Simulation summary

Mg$_{4}$Te$_{3}$S [Pmn2$_{1}$, No. 31], magnesium self-interstitial
functional: r²SCAN+rVV10 with HSE06 band edges
remark: further charges may be stable
transition level ε(2+/+) measured from the VBM: 2.20 eV
transition level ε(2+/+) measured down from the CBM: 1.14 eV
transition level ε(+/0) measured from the VBM: 2.83 eV
transition level ε(+/0) measured down from the CBM: 0.51 eV

SrS2 [I4/mcm], (112) surface, ending in S over Sr2S2
functional: r²SCAN
specific surface energy: 0.60 J/m^2

MgZrIrAl [F$\bar{4}$3m, No. 216]
functional: r²SCAN
volume: 16.5 Å^3/atom

Y2Se3 [C2/m]
functional: HSE06
computed minimum direct band gap: 2.50 eV
computed electronic band gap E$_{g}$ with SOC included: 1.84 eV
computed lowest direct energy gap with spin–orbit effects: 2.47 eV

Ag$_{2}$SnTe$_{3}$ [Cc, No. 9]
functional: r²SCAN+rVV10
bulk modulus B: 40 GPa

ScTa$_{3}$Ru$_{4}$ [Pmmm, No. 47]
functional: r²SCAN
N(E$_{F}$) with SOC: 0.77 per eV per atom
cohesive energy including spin-orbit coupling: 6.88 eV/atom

Ga$_{4}$As$_{3}$P [P$\bar{4}$3m, No. 215]
functional: r²SCANh
computed band gap E$_{g}$: 1.81 eV
lab value: Ga4As3P (alloy, F-43m): band gap = 1.72 eV (film, photoluminescence)

Zn$_{5}$S$_{2}$Te$_{3}$ [I$\bar{4}$m2, No. 119]
functional: SCAN+rVV10
hole effective mass m$_{h}$* harmonically averaged over directions: 0.276 mₑ

Li$_{5}$Pt$_{2}$H$_{9}$ [I4/mcm, No. 140]
functional: HSE06 + spin-orbit coupling
S (undoped, 600 K): -364 μV/K
S (undoped, 900 K): -268 μV/K

La3Mg2TaO9 [P21/c]
functional: r²SCAN
magnetic moment per atom: 0.00 Bohr magnetons per atom

Mg(HF)2(AsF6)2 [P-1]
functional: r²SCAN+rVV10
volume: 11.8 Å^3/atom

Ni6Ga8Si [R-3]
functional: r²SCAN
elastic stiffness constant C$_{11}$: 248 GPa
elastic stiffness constant C$_{12}$: 102 GPa
elastic stiffness constant C$_{13}$: 81.2 GPa
elastic stiffness constant C$_{33}$: 314 GPa
elastic stiffness constant C$_{44}$: 76.8 GPa
elastic stiffness constant C$_{14}$: 0.1 GPa